DFT results

Compound & Space group & System & Functional & Remark & Result & measured \\
\hline
B1 LiF & - & -1.6% biaxial strain parallel to (110) & GGA-PBEsol & - & wavenumber of the lowest-lying optical phonon at the Brillouin zone centre (negative if imaginary) 322.0 cm^-1; mean phonon thermal conductivity κ$_{ph}$ at a temperature of 300 K 16.95 W/(m·K); mean κ$_{lat}$ of the monoisotopic crystal at T = 300 K 17.09 W/(m·K) & unstrained LiF (Fm-3m): thermal conductivity 14.2 W/(m K) (295 K, experimental value quoted from Sirdeshmukh's Alkali Halides handbook) \\
CaNiF$_6$ & R-3 & - & GGA-PBEsol & - & wavenumber of the lowest-lying optical phonon at the Brillouin zone centre (negative if imaginary) 112.8 cm^-1; mean clamped-ion dielectric constant 3.064; mean long-wavelength refractive index 1.750 & - \\
V$_3$RuN & Pm-3m & - & HSE12s & - & wavenumber of the lowest-lying optical phonon at the Brillouin zone centre (negative if imaginary) 82.85 cm^-1 & - \\
Al$_2$Hf$_2$O$_7$ & C2/m & - & r²SCAN & - & wavenumber of the lowest-lying optical phonon at the Brillouin zone centre (negative if imaginary) -82.58 cm^-1 & - \\
antiperovskite Sr3SnO & Pm-3m & -1.6% uniaxial strain along [001] & PBEsol+D3 & - & wavenumber of the lowest-lying optical phonon at the Brillouin zone centre (negative if imaginary) 86.08 cm^-1 & - \\
LiAgPb$_2$Br$_6$ & R3 & same cell size and shape as LiAgPb$_2$Cl$_6$ & r²SCAN & - & wavenumber of the lowest-lying optical phonon at the Brillouin zone centre (negative if imaginary) 39.39 cm^-1; mean clamped-ion dielectric constant 4.962; mean long-wavelength refractive index 2.228; linear birefringence (e-ray index minus o-ray index) -0.084 & - \\
Al5NP4 & R3m & - & GGA-PBEsol & - & wavenumber of the lowest-lying optical phonon at the Brillouin zone centre (negative if imaginary) 69.60 cm^-1 & - \\
B3N2P & Imm2 & - & GGA-PBEsol & - & wavenumber of the lowest-lying optical phonon at the Brillouin zone centre (negative if imaginary) 358.3 cm^-1 & - \\
PbInAlF6 & P312 & - & vdW-DF-C09 & - & wavenumber of the lowest-lying optical phonon at the Brillouin zone centre (negative if imaginary) -76.78 cm^-1 & - \\
RhPdCuAl & F-43m & P = 3 GPa & r²SCAN & - & wavenumber of the lowest-lying optical phonon at the Brillouin zone centre (negative if imaginary) 185.5 cm^-1 & - \\
Ba$_2$RuInO$_6$ & Fm-3m & - & GGA-PBEsol & not the ground state & wavenumber of the lowest-lying optical phonon at the Brillouin zone centre (negative if imaginary) -44.17 cm^-1 & - \\
Ti$_2$VSi$_3$ & Amm2 & P = 4 GPa & GGA-PBEsol & - & wavenumber of the lowest-lying optical phonon at the Brillouin zone centre (negative if imaginary) 157.0 cm^-1 & - \\
Sc$_2$FeGaC & P4/mmm & - & HSE & - & wavenumber of the lowest-lying optical phonon at the Brillouin zone centre (negative if imaginary) 57.46 cm^-1 & - \\
MgCd$_2$S$_3$ & I-4m2 & [001] axis strained uniaxially by +1% & GGA-PBEsol & - & wavenumber of the lowest-lying optical phonon at the Brillouin zone centre (negative if imaginary) 49.36 cm^-1; mean phonon thermal conductivity κ$_{ph}$ at a temperature of 300 K 9.439 W/(m·K); phonon thermal conductivity perpendicular to the c-axis at 300 K 10.25 W/(m·K); mean κ$_{lat}$ of the monoisotopic crystal at T = 300 K 9.705 W/(m·K) & - \\
BaW$_2$S$_6$ & C2/m & - & r²SCAN & - & wavenumber of the lowest-lying optical phonon at the Brillouin zone centre (negative if imaginary) 26.37 cm^-1 & - \\
LiSc$_2$NbO$_6$ & R3 & - & PBEsol0+SOC & - & wavenumber of the lowest-lying optical phonon at the Brillouin zone centre (negative if imaginary) 167.6 cm^-1 & - \\
HfNi$_5$ & Cmmm & -1.5% biaxial strain parallel to (100) & r²SCAN & - & wavenumber of the lowest-lying optical phonon at the Brillouin zone centre (negative if imaginary) 123.1 cm^-1 & - \\
PdPtSn$_2$S$_8$ & P-1 & - & r2SCAN+D3(BJ) & - & wavenumber of the lowest-lying optical phonon at the Brillouin zone centre (negative if imaginary) 78.49 cm^-1 & - \\
GeO$_2$ & P2$_1$/c & same cell size and shape as TiO$_2$ & r²SCAN & - & wavenumber of the lowest-lying optical phonon at the Brillouin zone centre (negative if imaginary) 107.7 cm^-1; mean clamped-ion dielectric constant 4.306; mean long-wavelength refractive index 2.075 & unstrained GeO2 (P42/mnm): electronic permittivity 4.4 (along c); unstrained GeO2 (amorphous): refractive index 1.607 (at 589 nm) \\
Ag$_4$Zn$_2$Si$_2$Se$_3$S$_5$ & P1 & [100] axis strained uniaxially by +4.5% & GGA-PBEsol & - & wavenumber of the lowest-lying optical phonon at the Brillouin zone centre (negative if imaginary) 33.46 cm^-1 & - \\
Fe$_4$HfSi$_3$ & P4/mmm & - & GGA-PBEsol & - & wavenumber of the lowest-lying optical phonon at the Brillouin zone centre (negative if imaginary) 178.8 cm^-1 & - \\
Zn$_3$Se$_2$Te & P3m1 & - & optPBE-vdW & - & wavenumber of the lowest-lying optical phonon at the Brillouin zone centre (negative if imaginary) 35.41 cm^-1 & - \\
delafossite PdCoO2 & R-3m & -1.6% biaxial strain in the (10-10) plane & r²SCAN & - & wavenumber of the lowest-lying optical phonon at the Brillouin zone centre (negative if imaginary) 164.2 cm^-1 & - \\
ordered Sr$_{0.5}$Ba$_{0.5}$Br & R-3m & same cell size and shape as SrCaBr$_2$ & r²SCAN & - & wavenumber of the lowest-lying optical phonon at the Brillouin zone centre (negative if imaginary) 15.57 cm^-1 & - \\
chalcopyrite ZnGeAs$_2$ & I-42d & - & GGA-PBEsol & - & wavenumber of the lowest-lying optical phonon at the Brillouin zone centre (negative if imaginary) 65.95 cm^-1 & - \\
CoSn$_2$ & I4/mcm & [110] axis strained uniaxially by +3% & CHGNet 0.3.0 (machine-learned potential) & - & wavenumber of the lowest-lying optical phonon at the Brillouin zone centre (negative if imaginary) 37.23 cm^-1 & - \\
TlIn$_3$H$_4$Se$_4$ & P1 & same cell size and shape as TlIn$_3$H$_4$S$_4$ & r2SCAN+D3(BJ) & doubtful: the result may have an error that comes from the set-up or the analysis & wavenumber of the lowest-lying optical phonon at the Brillouin zone centre (negative if imaginary) -49.41 cm^-1 & - \\
ordered Cd$_{0.6}$Hg$_{0.4}$S & R3m & -3% axial strain along [0001] at fixed cross-section & r²SCAN & - & wavenumber of the lowest-lying optical phonon at the Brillouin zone centre (negative if imaginary) 17.09 cm^-1 & - \\
BeZnTe$_2$ & R3m & +4.5% equibiaxial strain in (0001), other strain components zero & GGA-PBEsol & - & wavenumber of the lowest-lying optical phonon at the Brillouin zone centre (negative if imaginary) 56.22 cm^-1 & - \\
ordered Si$_{0.5}$Ge$_{0.125}$Sn$_{0.375}$ & P2 & [001] axis strained uniaxially by +2.4% & GGA-PBEsol & - & wavenumber of the lowest-lying optical phonon at the Brillouin zone centre (negative if imaginary) 49.51 cm^-1 & - \\
CoPt$_8$ & I4/mmm & -0.75% biaxial strain parallel to (001) & MEAM (force field) & - & wavenumber of the lowest-lying optical phonon at the Brillouin zone centre (negative if imaginary) 100.3 cm^-1 & - \\
zinc-blende HgSe & F-43m & -1% biaxial strain parallel to (110) & GGA-PBEsol & - & wavenumber of the lowest-lying optical phonon at the Brillouin zone centre (negative if imaginary) 125.8 cm^-1 & - \\